Computed values

KLiVF6 (space group C2) was studied in r²SCAN+U, where its electron density-of-states effective mass equals 29 m_e, its N$_C$ (300 K) equals 4e+21 per cm³, its E(next same-spin CB) − E(lowest CB) equals 0.00 eV, its opposite-spin CB edge relative to the overall CB minimum equals 0.73 eV, its m$_h$ equals 38 m_e and its valence band DOS mass equals 18 m_e. Within r²SCAN+rVV10, tetragonal Cs$_4$Ge$_3$Br$_{10}$ (space group I4/mmm) is found to have an electron density-of-states effective mass of 0.75 m_e, a N$_C$ (300 K) of 1.6e+19 per cm³, an energy difference between the first and second conduction bands of 0.00 eV, a m$_h$ of 0.14 m_e, a valence band DOS mass of 0.33 m_e and an effective density of states for holes at T = 300 K of 4.7e+18 per cm³. cubic barium plutonium oxide (BaPu$_2$O$_4$) (space group Fd-3m) was studied in r²SCAN, where its spontaneous magnetization equals 0.87 T and its spin polarization ratio at the Fermi level equals 100 %. Within HSE, the (001) monoclinic Ge(SO$_3$)$_2$ surface (space group P2$_1$/c) (terminated by a half-occupied layer of O over S, O, O, Ge, O, O, S and 2 O, from the bulk band edges) is found to have a surface electron affinity of 4.61 eV. Within r²SCAN with HSE06 band edges, a Mn substitutional on Al ($\mathrm{Mn_{Al}}$) in orthorhombic Al$_5$As$_3$S$_3$ (space group Pmm2) (2h position, fractional coordinates 0.5, 0.18, 0.5, optimal growth conditions for forming this defect) is found to have a ΔE$_f$(q = -1) with the Fermi energy at the VBM of 1.89 eV and a ΔE$_f$(q = -2) with the Fermi energy at the VBM of 4.85 eV. cubic ZrVZn$_4$ intermetallic (space group F-43m) was studied in r²SCAN, where its absorption cross section per unit volume of a small sphere in water from 400 to 700 nm equals 12 μm²/μm³ and its absorption cross section per unit volume of a small sphere in water from 700 to 1350 nm equals 3.3 μm²/μm³. tetragonal strontium rhodium silicide (SrRh$_2$Si$_2$) (space group I4/mmm) was studied in r²SCAN, where its average interband ε₂ between 800 and 2500 nm equals 21. monoclinic SrSbAs (space group Pm) was studied in r²SCAN+rVV10, where its real part of the dielectric constant at a wavelength of 633 nm equals 9.3 and its imaginary part of the dielectric function at 633 nm equals 15. Within r²SCAN, tetragonal BaEuAg$_2$Se$_2$F$_2$ (space group P4mm) is found to have a volume per atom of 21.1 Å3/atom. Within r²SCAN, hexagonal Ti$_6$Si$_2$B (space group P-62m) is found to have a dω/dP of the highest-frequency phonon of 4.9 cm-1/GPa, a mode Grüneisen parameter γ(ω$_{max}$) of 1.27, a minimum phonon Gruneisen parameter with a low-frequency cutoff of 50 cm-1 of 0.74 and a modulus of volume elasticity of 157 GPa. orthorhombic ordered Ba$_{0.75}$Ca$_{0.25}$S (space group Cmmm) was studied in DFT-LDA, where its formation energy per atom equals -2.22 eV atom⁻¹. tetragonal ytterbium palladium germanide (YbPd$_2$Ge$_2$) (space group I4/mmm) was studied in r²SCAN, where its plasma frequency ω$_p$ equals 4.50 eV, its square root of the mean-square Fermi velocity equals 4.15 ×10⁵ m/s, its product of electrical resistivity ρ and carrier mean free path λ equals 11.1 ×10⁻¹⁶ Ω m², its ω$_p$,min equals 4.45 eV, its ħω_p (max) equals 4.59 eV and its ρλ product along the best axis equals 10.9 ×10⁻¹⁶ Ω m². CsRb8AuO (space group Cmcm) was studied in r²SCAN, where its D$_{calc}$ equals 2.24 g/cc, its E$_{hull}$ (compound itself excluded from the hull) equals 59 meV atom⁻¹, its energy of cohesion equals 1.49 eV atom⁻¹ and its density of states at the Fermi level equals 0.63 per eV per atom. rhombohedral strontium chromium oxide (Sr$_3$Cr$_2$O$_8$) (space group R-3m) was studied in r²SCAN, where its calculated E$_g$ equals 0.00 eV. orthorhombic nickel palladium telluride (NiPd$_2$Te$_2$) (space group Ibam) was studied in r²SCAN, where its formation energy per atom equals -0.30 eV atom⁻¹. Within r²SCAN, trigonal Al$_3$B$_3$As$_4$Sb$_2$ (space group P3m1) (biaxial ε$_∥$ = +1.5%, (0001) plane) is found to have a softest optical mode frequency at q = 0 (negative if unstable) of 44.39 cm⁻¹. Within r²SCAN+rVV10, monoclinic rubidium cerium protactinium selenide (Rb$_2$CePaSe$_4$) (space group P2/m) is found to have a calculated E$_g$ of 0.00 eV. orthorhombic lithium strontium antimonide (Li$_4$Sr$_3$Sb$_4$) (space group Immm) was studied in r²SCAN+rVV10, where its absorption cross section per unit volume of a small sphere in water from 400 to 700 nm equals 4.6 μm²/μm³ and its absorption cross section per unit volume of a small sphere in water from 700 to 1350 nm equals 1.4 μm²/μm³. Within Boltzmann equation in r²SCAN, AgAlTe2 (space group I-42d) is found to have an off-diagonal fraction κ$_{OD}$/κ$_L$ at 300 K (BTE, r2SCAN) of 4.88 %, a lattice thermal conductivity anisotropy ratio κ$_{max}$/κ$_{min}$ at 300 K (BTE, r2SCAN) of 1.06, a smallest eigenvalue of the κ$_L$ tensor at 300 K (r2SCAN-BTE) of 1.57 W/m·K, a mean relative spectral width of the phonon modes at 300 K from Boltzmann transport theory at the r²SCAN level of 2.55 %, an average lattice thermal conductivity at 300 K from the Boltzmann transport equation with r2SCAN of 1.64 W/m·K and a r2SCAN orientationally averaged lattice thermal conductivity κ$_{lat}$ for 20 nm grains at 300 K of 0.615 W/m·K. Within DD-RSH-CAM, interstitial O in ZnSeO3 (space group Pnma) (remark: further charges may be stable) is found to have a (-2/0) transition level above the valence band of 3.96 eV and a (-2/0) transition level below the conduction band of 2.37 eV. Within r²SCAN+U, Na3Co(NO2)6 (space group R-3) is found to have an electron density-of-states effective mass of 11 m_e, a N$_C$ (300 K) of 9.4e+20 per cm³, an energy difference between the first and second conduction bands of 0.00 eV, a m$_h$ of 2.7 m_e, a valence band DOS mass of 9.5 m_e and an effective density of states for holes at T = 300 K of 7.4e+20 per cm³. tetragonal Y$_2$RuZn intermetallic (space group P4/mmm) was studied in r²SCAN, where its perceptual lightness L* equals 77, its colour parameter a* equals -2, its CIE b* equals 9 and its C* value in CIELAB color space equals 9. Within r²SCAN, orthorhombic gadolinium indium oxide (Gd$_3$InO$_6$) (space group Cmc2$_1$) (temp. 300 K) is found to have a lattice contribution to the thermal conductivity along a within one grain of size 100 nm of 2.4 W/m·K, an intragrain lattice thermal conductivity along b for a grain size of 100 nm of 2.4 W/m·K and an intragranular κ$_{lat}$ along the c axis (grain size 100 nm) of 3.3 W/m·K. tetragonal Fe$_4$Co intermetallic (space group I4/mmm) was studied in r²SCAN, where its Fe-3d N(E$_F$) per eV per Fe atom equals 0.39 and its Co-3d N(E$_F$) per eV per Co atom equals 0.14. Within r²SCAN, orthorhombic ordered Hf$_{0.5}$Zr$_{0.5}$Ge (space group Pmc2$_1$) is found to have a unit-cell edge length a of 3.917 angstrom, a cell parameter along the b axis of 5.367 angstrom, a lattice parameter c of 7.032 angstrom, a D$_{calc}$ of 9.323 g/cc, an average nearest-neighbor distance of 2.691 angstrom and a shortest nearest-neighbor distance of 2.657 angstrom. Within r²SCAN+rVV10, cubic PbSe (110) with a TiSi$_2$ (010) (Fddd) overlayer is found to have a shortest distance across the interface of 2.42 angstrom. the (110) orthorhombic YBO$_3$ surface (space group Cmcm) (terminated by O over B and Y$_2$BO$_5$) was studied in r²SCAN, where its surface formation energy equals 0.80 J/m². orthorhombic barium terbium silver telluride (BaTbAgTe$_3$) (space group Cmcm) was studied in r²SCAN+rVV10, where its Ag 4d electron count per atom (filled states) equals 9.9, its centroid of the occupied Ag 4d PDOS (E$_{VBM}$ = 0) equals -4.41 eV, its Ba 5p electron count per atom (filled states) equals 6.0, its centroid of the occupied Ba 5p PDOS (E$_{VBM}$ = 0) equals -13.58 eV, its Tb 5d electron count per atom (filled states) equals 1.9 and its Te 5s electron count per atom (filled states) equals 1.8. trigonal Ru$_3$AsP (space group P-3m1) (2:2 superlattice) was studied in GGA-PBEsol, where its formation energy per atom equals -0.29 eV atom⁻¹. Within HSE, triclinic C$_6$H$_4$BF$_3$O$_2$ (space group P-1) is found to have a calculated smallest valence-to-conduction band separation at the same k-point of 4.88 eV and a calculated fundamental gap including spin–orbit effects of 4.59 eV. cubic ordered Mg$_{0.75}$Cd$_{0.25}$Se (space group P-43m) was studied in a hybrid's calculation of manganese's light (HSE06 ΔSCF on r²SCAN+U's structure, scaled to measurement), where its emission energy E$_{em}$ of Mn²⁺ equals 2.224 eV. Within r²SCAN, SrMg2Ag4 (space group I4/mmm) is found to have a Sr-4d N(E$_F$) per eV per Sr atom of 0.70 and an Ag-4d N(E$_F$) per eV per Ag atom of 0.031.